DFT results

r2SCAN meta-GGA gives hexagonal Cu4Ga6Sr (P-6m2) an unscreened free-electron (Drude) plasma energy of 5.18 eV, a smallest eigenvalue of the unscreened plasma frequency tensor of 4.75 eV, a first (lowest) plasmon energy of 13.36 eV, a plasmonic quality factor −ε_1/ε_2 at 633 nm of 0.69, an α_s (opaque sample) of 26 % and a visible light transmittance of a 10 nm film of 17 %. r2SCAN+rVV10 shifted to the HSE06 gap predicts that tetragonal Ga2MgSe4 (P-42m) has a calculated absorption threshold measured from the band-gap energy of 0.10 eV, a threshold energy for direct absorption of 10 per micrometer of 3.37 eV, a linear absorption coefficient (direct transitions, 589 nm) of 0.00 per μm and an ideal PCE at 0.5 μm absorber thickness (direct transitions only) of 13.7 %. r2SCAN+D3(BJ) gives tetragonal Ga2SeSi (I-42d) a V/N of 22.8 A^3/atom. r2SCAN+D3(BJ) predicts that orthorhombic Se3Ti (Cmcm) (ε_biax = -1.2% in the (010) plane) has an a-axis length of 5.245 Å, a b lattice parameter of 18.63 Å, a unit-cell parameter c of 3.506 Å, a density of 5.520 g cm⁻³, a mean nearest-neighbour distance of 2.452 Å and a shortest Se–X distance (X in the first shell) of 2.320 Å. r2SCAN meta-GGA gives hexagonal ErFe6Ge6 (P6/mmm) (remark: metallic, and in good metals electrons carry most of the heat) a bulk-to-shear modulus ratio of 1.55, a speed of longitudinal sound waves of 5.35 km/s, a transverse sound velocity of 3.15 km/s, an average speed of sound of 3.49 km/s, a T_D of 429 K and a lower limit of lattice thermal conductivity of 1.1 W/m·K. r2SCAN+rVV10 gives tetragonal LaSbZr (I4/mmm) a size of the spin moment per lanthanum atom with spin-orbit interaction included of 0.21 μB. r2SCAN meta-GGA predicts that thiogallate-type Al2CdS4 has an α_e of 0.873, an electron polaron binding energy of 35 meV, a polaron effective mass m*_p (electron) of 0.34 mₑ and a mean longitudinal optical phonon energy of 40 meV. DFT (PBEsol) gives orthorhombic CaO9Pb2Zr3 (Cmmm) (at 4.5 GPa) a CBM effective mass of 0.57 mₑ. r2SCAN meta-GGA gives triclinic Cd2Mg3S2Se4Zn (P1) a formation energy from the elements of -1.16 eV per atom. r2SCAN meta-GGA gives SrAuIn2Ge (I4mm) a stiffness coefficient c11 of 80.3 GPa, a stiffness coefficient c12 of 51.3 GPa, a stiffness coefficient c13 of 42.4 GPa, a stiffness coefficient c33 of 111 GPa, a stiffness coefficient c44 of 27.4 GPa and a stiffness coefficient c66 of 29.7 GPa. r2SCAN+rVV10 predicts that RuOF2 (Immm) has a CBM effective mass of 0.49 mₑ. When C5H6IN3O2 (P212121) at ambient pressure is measured, the optical gap is 2.53 eV (UV-Vis transmission cutoff). rVV10 gives orthorhombic C5H6IN3O2 (P212121) (at 0.5 GPa) a calculated energy band gap of 1.27 eV. r2SCAN+rVV10 predicts that tetragonal Ba2MnPt3Sb4 (P-4m2) has a D(E_F) of 0.37 per eV per atom. HSE06 hybrid DFT predicts that Zn2(OH)3Cl (Pnma) has a calculated energy band gap of 4.77 eV. Experiment gives Cs2TiF6 (P-3m1) a volume of 18.59 Å³/atom (295 K, diffraction). r2SCAN meta-GGA gives Cs2TiF6 (P-3m1) a V/N of 18.5 A^3/atom. r2SCAN meta-GGA gives the (100) surface plane of orthorhombic S4Y2Zn (Pnma) (Y-terminated, with 2 S beneath) an offset of occupied surface levels above the VB edge of 0.37 eV and a half the trace of the surface stress tensor (tensile positive) of -2.5 N/m. r2SCAN meta-GGA gives tetragonal MoNbPt14 (P4/mmm) a plasma energy ħω_p of 4.44 eV, a root mean square (RMS) electron velocity on the Fermi surface of 3.79 ×10⁵ m/s, a figure of merit ρ_0λ of 10.9 ×10⁻¹⁶ Ω m², an ω_p,min of 2.89 eV, a maximum plasma energy ħω_p of 5.04 eV and a ρλ product along the best axis of 8.95 ×10⁻¹⁶ Ω m². r2SCAN with HSE06 band edges predicts that a tin substitutional on antimony (Sn(Sb)) in triclinic BrF3RbSb (P-1) has a number of unpaired spins in charge state +1 of 0.00, a number of unpaired spins in charge state 0 of 1 and a number of unpaired spins in charge state -1 of 0.00. r2SCAN meta-GGA gives beta-AlF6K3 (I4/m) a distance to the convex hull of 0.0 meV/atom, a cohesive energy (E_coh) of 4.58 eV per atom and a density of 2.84 g cm⁻³. r2SCAN+U gives goethite (FeHO2) (Pnma) (T = 300 K) a median speed of the phonons responsible for heat conduction along the hardest heat-flow direction of 2.8 km/s and a median phonon lifetime (heat-carrying modes, minimum-κ direction) of 14 ps. r2SCAN with HSE06 band edges predicts that lithium on the calcium site (Li(Ca)) in orthorhombic B2CaLi4O6 (Pnnm) (remark: further charges may be stable) has an emission FWHM at 300 K for electron capture in charge state 0 of 0.90 eV. PBEsol + SOC gives rock-salt SbSc a resistivity ρ at 300 K of 16.0 μΩ·cm. r2SCAN+U+rVV10 predicts that triclinic Cl8NW2 (P-1) has a mean atoms-in-molecules (AIM) charge on W of 2.46 e, a mean atoms-in-molecules (AIM) charge on N of -1.06 e and a mean atoms-in-molecules (AIM) charge on Cl of -0.48 e. r2SCAN meta-GGA predicts that tetragonal Al2O6SrTh (P4/nbm) has a r2SCAN electronic dielectric constant of 4.05. r2SCAN with HSE06's shift predicts that amorphous In75Sn25 oxide (remark: a learned potential made the glass) has a n at 633 nm of 2.142. In experiments on S (R-3) at ambient pressure, the volume is 24.10 Å³/atom (diffraction). DFT-LDA gives cyclohexasulfur (S) (at 2 GPa) a V/N of 18.8 A^3/atom. r2SCAN meta-GGA gives monoclinic FeIr2 (C2/m) a K_0 of 279 GPa. r2SCAN+rVV10 predicts that monoclinic O8PtS2 (C2/m) (T = 300 K) has a median v_g of heat-carrying phonons along the κ_max direction of 2.7 km/s and a median phonon lifetime (heat-carrying modes, κ_max direction) of 6.3 ps. DFT (PBEsol) gives Ti4NiAg (P4/mmm) a frequency of the lowest Γ-point optical mode (negative values denote imaginary frequencies) of 96.49 cm⁻¹. HSE06 hybrid DFT predicts that monoclinic F5SrY (C2/c) has a calculated energy band gap of 9.49 eV. r2SCAN+rVV10 predicts that tetragonal La2Te (I4/mmm) has a perceptual lightness L* of 79, a redness (a*) of -3, a colour coordinate b* of 19 and a C* (CIELAB color) of 19. r2SCANh gives orthorhombic Sc2Se2Te (Immm) a V/N of 27.0 A^3/atom.